| compound | cell volume V [Å³], lab-measured |
|---|---|
| Sn2S3 (Pnma, 20 atoms per cell, diffraction) | 465.7 |